BeCaB2O5 [P21/c] / r2SCAN meta-GGA / elastic constant (C44): 41.9 GPa / elastic constant (C55): 89.4 GPa / elastic constant (C66): 97.5 GPa / elastic constant (C15): -0.8 GPa / elastic constant (C25): 2.7 GPa / elastic constant (C35): 12.6 GPa
Sn2TeSe6 [C2/m] / HSE06 + SOC / undoped Seebeck coefficient (300 K): -196 μV/K / undoped Seebeck coefficient (600 K): -109 μV/K / undoped Seebeck coefficient (900 K): -81 μV/K
ordered SrZnSn0.5Si0.5 [P-6m2] / r2SCAN meta-GGA / absorption of a small sphere in water (400 to 700 nm): 16 μm²/μm³ / absorption of a small sphere in water (700 to 1350 nm): 3.0 μm²/μm³
zirconium rhodium iridium boride ZrRh2IrB [P4/mmm] / r2SCAN meta-GGA / interband ε2 (3 eV): 32 / interband ε2 (5 eV): 11
zirconium gold germanide Zr2AuGe2 [P4/mbm] / r2SCAN meta-GGA / elastic constant (C11): 178 GPa / elastic constant (C12): 123 GPa / elastic constant (C13): 109 GPa / elastic constant (C33): 199 GPa / elastic constant (C44): 100 GPa / elastic constant (C66): 66.8 GPa
Sr2Ag5Al5 intermetallic [Pmmm] / r2SCAN meta-GGA / shear modulus: 44 GPa / Young's modulus: 109 GPa
YTiNb [P21/m] / r2SCAN meta-GGA / net magnetic moment: 0.0 μB/atom
Ni15Al4Si [P4/mmm] / r2SCAN meta-GGA / plasma frequency: 3.28 eV / rms Fermi velocity: 2.77 ×10⁵ m/s / resistivity times mean free path: 15.0 ×10⁻¹⁶ Ω m² / lowest plasma frequency: 2.83 eV / highest plasma frequency: 3.49 eV / resistivity times mean free path along best axis: 13.5 ×10⁻¹⁶ Ω m²
BaSrSn intermetallic [F-43m] / r²SCAN shifted to the HSE06 gap / refractive index at long wavelengths: 3.17 / electronic permittivity: 10.1 / refractive index at 589 nm: 4.10 / onset of direct absorption at 1 per μm: 0.74 eV / computed onset above band gap: 0.03 eV / onset of direct absorption at 10 per μm: 1.78 eV
MnCO3 (manganese carbonate) [P2/c] / r²SCAN+U / vibrational free energy (50 K): 102 meV/atom / vibrational free energy (100 K): 100 meV/atom / vibrational free energy (200 K): 92 meV/atom / vibrational free energy (298 K): 77 meV/atom / vibrational free energy (600 K): 0.0 meV/atom / vibrational free energy (1000 K): -150 meV/atom
CuYTeS [P21/c], point defect Cu_Y, optimal growth conditions for forming the defect / r²SCAN with HSE06 band edges (remark: further charges may be stable) / formation energy with Fermi level in mid gap: 1.34 eV
P2O5/monolayer MoSe2 interface / r²SCAN with hybrid band edges (remark: a learned potential made the glass; this method failed its lab check) / electron barrier: 2.018 eV / hole barrier: 5.092 eV
Mg13Ag2 intermetallic [P-1] / r2SCAN meta-GGA / plasma frequency: 6.23 eV / rms Fermi velocity: 9.72 ×10⁵ m/s / resistivity times mean free path: 13.0 ×10⁻¹⁶ Ω m² / lowest plasma frequency: 5.81 eV / highest plasma frequency: 6.54 eV / resistivity times mean free path along best axis: 12.0 ×10⁻¹⁶ Ω m²
alpha-lithium nitridovanadate / r2SCAN meta-GGA / highest phonon frequency: 851 cm-1 / highest longitudinal phonon frequency at gamma: 851 cm-1 / mean phonon frequency: 452 cm-1 / Debye temperature of the mean phonon frequency: 867 K / widest phonon gap: 25 cm-1 / zero point energy: 84.1 meV/atom
BaPtZn2 intermetallic [Cmcm] / r2SCAN meta-GGA / nearest neighbours (Pt–Zn): 2.59 Å / nearest neighbours (Ba–Pt): 3.13 Å
CaZn11Al intermetallic [C2/m] / r2SCAN meta-GGA / shear modulus: 54.3 GPa / Young's modulus: 133 GPa / Poisson ratio: 0.23 / density: 6.47 g/cm³ / hydrostatic bulk modulus: 81.7 GPa / universal anisotropy index: 0.19
calcium lead telluride CaPbTe2 [P4/mmm] / r²SCAN+rVV10 / formation energy: -1.2 eV/atom
V4Cr2Ga [R-3m] / r2SCAN meta-GGA / mean interband ε2 from 800 to 2500 nm: 43
potassium thallium cadmium fluoride K2Tl2CdF6 [C2/m] / r2SCAN meta-GGA / electrons per atom (filled shells, K 3p): 6.0 / band centre from the valence band top (filled shells, K 3p): -11.18 eV / electrons per atom (filled shells, Tl 6s): 1.8 / band centre from the valence band top (filled shells, Tl 6s): -2.53 eV / electrons per atom (filled shells, Tl 6p): 0.5 / band centre from the valence band top (filled shells, Tl 6p): -2.69 eV
HfTiO4 [P2/c] / r2SCAN meta-GGA / rms displacement at 298 K (O, a): 0.071 Å / rms displacement at 298 K (O, b): 0.072 Å / rms displacement at 298 K (O, c): 0.073 Å
Na2SiP2O8 [P-3] / HSE06 hybrid DFT / computed least direct gap: 7.06 eV
anatase titanium dioxide [I41/amd], +2% biaxial strain parallel to (001) / PBEsol+U / volume: 12 Å³/atom; vs lab value: unstrained TiO2 (I41/amd): volume 12.01 Å³/atom (diffraction)
B-phase vanadium dioxide / r²SCAN, for the best-conducting or the mean polarisation (remark: above a zero of ε1 at 1.02 eV that is too damped to count) / energy of the lowest plasmon for the best-conducting or the mean polarisation: 10.94 eV
C13H22N2O [P-1] / r²SCAN+rVV10 / electron mass (at 15° from [1−10]): 5.9 m_e / electron mass (at 3° from [101]): 34 m_e / electron mass (at 28° from [11−1]): 36 m_e